Simulation summary

With PET-OMAD-S (machine-learned potential), we obtain for Hf1 N1 Ta2 [P4/nmm, no. 129] a modulus of rigidity (Hill average) of 72.23 GPa, an E_Hill of 193.6 GPa, an elastic tensor component C11 of 270.1 GPa, an elastic tensor component C12 of 159.4 GPa, an elastic tensor component C13 of 169.9 GPa and an elastic tensor component C33 of 282.5 GPa.
With DFT-PBEsol, we obtain for Br6 In1 Tl1 [R-3, no. 148] a modulus of rigidity (Hill average) of 11.36 GPa, an E_Hill of 29.09 GPa, an elastic tensor component C11 of 32.79 GPa, an elastic tensor component C12 of 11.80 GPa and an elastic tensor component C13 of 17.50 GPa.
Calculations on C2 Si1 V1 W2 [Cm, no. 8] with SevenNet-l3i5 (machine-learned potential) yield a modulus of rigidity (Hill average) of 70.05 GPa, an E_Hill of 187.3 GPa, a ν_VRH of 0.337, a polycrystalline longitudinal sound velocity of 5.016 km/s, a transverse acoustic velocity vT in polycrystalline form of 2.486 km/s and a Debye temperature from elastic constants of 368.1 K.
With DFT-PBEsol, we obtain for Ba3 Hf1 O9 Pb1 Sn1 [P3m1, no. 156] a modulus of rigidity (Hill average) of 86.70 GPa, an E_Hill of 217.2 GPa, an elastic tensor component C11 of 259.6 GPa, an elastic tensor component C12 of 87.10 GPa and an elastic tensor component C13 of 92.65 GPa.
With PET-OMat-S (machine-learned potential), we obtain for Co4 Pt5 [I4/mmm, no. 139] a modulus of rigidity (Hill average) of 83.90 GPa, an E_Hill of 217.8 GPa, an elastic tensor component C11 of 308.6 GPa, an elastic tensor component C12 of 84.89 GPa, an elastic tensor component C13 of 148.0 GPa and an elastic tensor component C33 of 240.8 GPa.
With PET-OMat-S (machine-learned potential), we obtain for Pd7 Si1 [Fm-3m, no. 225] a modulus of rigidity (Hill average) of 39.95 GPa, an E_Hill of 111.4 GPa, an elastic tensor component C11 of 199.8 GPa, an elastic tensor component C12 of 162.9 GPa, an elastic tensor component C44 of 66.57 GPa and a ν_VRH of 0.394.
Calculations on Cr5 N2 Ni1 Pt2 [I4/mmm, no. 139] with PET-OMat-S (machine-learned potential) yield a modulus of rigidity (Hill average) of 104.6 GPa, an E_Hill of 254.1 GPa, a highest zone-center phonon frequency of the computed cell of 618.7 cm⁻¹, a ν_VRH of 0.214, a polycrystalline longitudinal sound velocity of 5.220 km/s and a transverse acoustic velocity vT in polycrystalline form of 3.147 km/s.
With DFT-PBEsol, we obtain for Ba1 Fe1 O6 Se1 [P312, no. 149] (cell parameters taken from BaFeTeO6) a modulus of rigidity (Hill average) of 43.43 GPa, an E_Hill of 109.6 GPa, an elastic tensor component C11 of 187.9 GPa, an elastic tensor component C12 of 64.04 GPa, an elastic tensor component C13 of 30.93 GPa and an elastic tensor component C33 of 103.6 GPa.
Calculations on As1 C1 Ti2 [R3m, no. 160] with SevenNet-0 (machine-learned potential) yield a modulus of rigidity (Hill average) of 56.44 GPa, an E_Hill of 151.0 GPa, a structural energy difference relative to the P63/mmc form of 11.74 meV/atom, a ν_VRH of 0.338, a polycrystalline longitudinal sound velocity of 6.406 km/s and a transverse acoustic velocity vT in polycrystalline form of 3.171 km/s.
With PET-OMAD-S (machine-learned potential), we obtain for Mg6 W1 [Fm-3m, no. 225] a modulus of rigidity (Hill average) of 31.83 GPa, an E_Hill of 79.95 GPa, an elastic tensor component C11 of 79.13 GPa, an elastic tensor component C12 of 42.26 GPa, an elastic tensor component C44 of 45.89 GPa and a ν_VRH of 0.256.
Calculations on Ta4 Ti3 [P6/mmm, no. 191] with SevenNet-l3i5 (machine-learned potential) yield a modulus of rigidity (Hill average) of 32.44 GPa, an E_Hill of 91.49 GPa, an elastic tensor component C11 of 218.0 GPa, an elastic tensor component C12 of 156.3 GPa, an elastic tensor component C13 of 148.8 GPa and an elastic tensor component C33 of 192.4 GPa.
Calculations on Cu2 Mg1 Sn1 Te4 [I-42m, no. 121] with PET-OMat-S+D3(BJ) (machine-learned potential) yield a modulus of rigidity (Hill average) of 16.36 GPa, an E_Hill of 44.20 GPa, an elastic tensor component C11 of 60.99 GPa, an elastic tensor component C12 of 43.35 GPa, an elastic tensor component C13 of 43.10 GPa and an elastic tensor component C33 of 63.80 GPa.
With PET-MAD-S 1.6 (machine-learned potential), we obtain for Hg3 S1 Se1 Te1 [P21, no. 4] a modulus of rigidity (Hill average) of 13.29 GPa, an E_Hill of 36.38 GPa, a highest zone-center phonon frequency of the computed cell of 254.4 cm⁻¹, a ΔH_mix relative to Hg3SSe2 (Cmc21) and Hg3STe2 (Cmc21) of 2.718 meV/atom, a ν_VRH of 0.368 and a polycrystalline longitudinal sound velocity of 2.881 km/s.
With MACE-MPA-0 (machine-learned potential), we obtain for HfTiMo2O10 [P-1] a modulus of rigidity (Hill average) of 32.11 GPa, an E_Hill of 77.86 GPa, a ν_VRH of 0.213, a polycrystalline longitudinal sound velocity of 4.551 km/s, a transverse acoustic velocity vT in polycrystalline form of 2.749 km/s and a Debye temperature from elastic constants of 358.0 K.
Calculations on CdZn3SeS3 [Amm2] with PET-MAD-S 1.6 (machine-learned potential) yield a modulus of rigidity (Hill average) of 26.57 GPa, an E_Hill of 70.30 GPa, a highest zone-center phonon frequency of the computed cell of 312.8 cm⁻¹, a ν_VRH of 0.323, a polycrystalline longitudinal sound velocity of 4.689 km/s and a transverse acoustic velocity vT in polycrystalline form of 2.399 km/s.
With SevenNet-0 (machine-learned potential), we obtain for Fe1 Ge2 Rh1 Sr2 [P-4m2, no. 115] a modulus of rigidity (Hill average) of 19.43 GPa, an E_Hill of 50.07 GPa, an elastic tensor component C11 of 87.65 GPa, an elastic tensor component C12 of 37.59 GPa, an elastic tensor component C13 of 26.92 GPa and an elastic tensor component C33 of 37.39 GPa.
With PET-MAD-S 1.6 (machine-learned potential), we obtain for ordered LuPt5As0.5P0.5 [I4/mmm, no. 139] a modulus of rigidity (Hill average) of 50.39 GPa, an E_Hill of 137.7 GPa, a highest zone-center phonon frequency of the computed cell of 265.8 cm⁻¹, a ΔH_mix relative to LuPt5As (P4/mmm) and LuPt5P (P4/mmm) of 5.721 meV/atom, a ν_VRH of 0.366 and a polycrystalline longitudinal sound velocity of 3.709 km/s.
Calculations on Ga1 Lu1 N5 Sc3 [R3m, no. 160] with DFT-PBEsol yield a modulus of rigidity (Hill average) of 124.0 GPa, an E_Hill of 310.2 GPa, an elastic tensor component C11 of 402.8 GPa, an elastic tensor component C12 of 125.1 GPa and an elastic tensor component C13 of 99.19 GPa.
Calculations on Al5 Ga3 N7 Sb1 [P3m1, no. 156] with PET-MAD-S 1.6 (machine-learned potential) yield a modulus of rigidity (Hill average) of 39.70 GPa, an E_Hill of 107.7 GPa, an elastic tensor component C11 of 290.9 GPa, an elastic tensor component C12 of 100.4 GPa, an elastic tensor component C13 of 38.20 GPa and an elastic tensor component C33 of 217.1 GPa.
Calculations on Ga2Si2O7 [C2/m] with PET-OMAD-S (machine-learned potential) yield a modulus of rigidity (Hill average) of 61.41 GPa, an E_Hill of 165.4 GPa, a highest zone-center phonon frequency of the computed cell of 1198 cm⁻¹, a ν_VRH of 0.347, a polycrystalline longitudinal sound velocity of 7.670 km/s and a transverse acoustic velocity vT in polycrystalline form of 3.712 km/s.
Calculations on sodium manganese dioxide [P-1, no. 2] with DFT-PBEsol yield a modulus of rigidity (Hill average) of 61.02 GPa, an E_Hill of 151.2 GPa, a maximum local spin moment of 3.462 Bohr magnetons, a ν_VRH of 0.239, a polycrystalline longitudinal sound velocity of 6.452 km/s and a transverse acoustic velocity vT in polycrystalline form of 3.781 km/s. In experiments on NaMnO2 (P-1), the ordered moment is 2.92 μB (for Mn, neutron powder diffraction).
With MACE-MPA-0 (machine-learned potential), we obtain for Hf3Co2NiSi3 [P3m1] a modulus of rigidity (Hill average) of 41.90 GPa, an E_Hill of 114.5 GPa, an elastic tensor component C11 of 213.7 GPa, an elastic tensor component C12 of 115.5 GPa, an elastic tensor component C13 of 118.4 GPa and an elastic tensor component C33 of 166.6 GPa.
Calculations on Sr2La2Ag2Se5S [C2/m] with PET-OMAD-S (machine-learned potential) yield a modulus of rigidity (Hill average) of 17.35 GPa, an E_Hill of 45.32 GPa, a highest zone-center phonon frequency of the computed cell of 236.4 cm⁻¹, a ΔH_mix relative to SrLaAgSe3 (C2/m) and SrLaAgS3 (C2/m) of 6.886 meV/atom, a ν_VRH of 0.306 and a polycrystalline longitudinal sound velocity of 3.309 km/s.
With PET-OMAD-S (machine-learned potential), we obtain for Be4Zn4S5Se3 [R3m] a modulus of rigidity (Hill average) of 40.78 GPa, an E_Hill of 104.0 GPa, an elastic tensor component C11 of 131.1 GPa, an elastic tensor component C12 of 52.39 GPa, an elastic tensor component C13 of 41.28 GPa and an elastic tensor component C33 of 161.9 GPa.